Simulation summary

| Compound | Symmetry | Case | lab value | Theory | Magnetic moment per atom [μ_B/atom] |
|---|---|---|---|---|---|
| N8Sc3Ti4 | I4/mmm | - | - | r2SCAN meta-GGA | 0.00 |
| CsOsF6 (cesium hexafluoroosmate(V)) | R-3m | +1.2% [1-100]/[11-20] shear strain | - | r2SCAN meta-GGA | 0.38 |
| Cl6PbSnV | P-31c | - | - | r2SCAN+U+rVV10 | 0.33 |
| BaNa3O12Ta4 | Im-3 | - | - | r2SCAN meta-GGA | 0.00 |
| B2Cr3Ni | Fmm2 | - | - | r2SCAN meta-GGA | 0.00 |
| BiFO4Tc | C2/m | - | - | r2SCAN meta-GGA | 0.00 |
| VTe5 | Cmcm | sheet, 1 layer | - | rVV10 | 0.16 |
| Pb2HgUO8 | Pmmm | - | - | r2SCAN meta-GGA | 0.00 |
| AuHfInO5 | P21 | - | - | r2SCAN+rVV10 | 0.00 |
| FeGaIr2 | P4/mmm | - | - | r2SCAN meta-GGA | 1.10 |
| CoPd3 | I4/mmm | - | CoPd3 (alloy, Fm-3m): saturation moment per atom = 0.85 μB (magnetic induction) | r2SCAN meta-GGA | 0.73 |
| CrGa | R-3m | - | - | r2SCAN meta-GGA | 0.04 |